Laboratory data

Sr2Cu3Br2O4 (I4/mmm, Z = 2, diffraction) by measurement -> conventional cell volume 401 Å³
BaMoO4 (scheelite, tetragonal, I41/a, Z = 4, 300 K, powder XRD) by measurement -> conventional cell volume 400 Å³
Na3SrB5O10 (P-1, 38 atoms per cell, 250 K, diffraction) by measurement -> conventional cell volume 447 Å³
ThS (B1, Fm-3m, Z = 4) by measurement -> conventional cell volume 184 Å³
Ag2TeO3 (P21/c, Z = 4, diffraction) by measurement -> conventional cell volume 363 Å³
CoGa3 (tetragonal, P42/mnm, 16 atoms per cell) by measurement -> conventional cell volume 250 Å³
C8H5NiS5 (P21, Z = 2, 293 K, diffraction) by measurement -> conventional cell volume 546 Å³
YV2Al20 (cubic CeCr2Al20 type, Fd-3m, 184 atoms per cell, powder X-ray diffraction) by measurement -> conventional cell volume 3070 Å³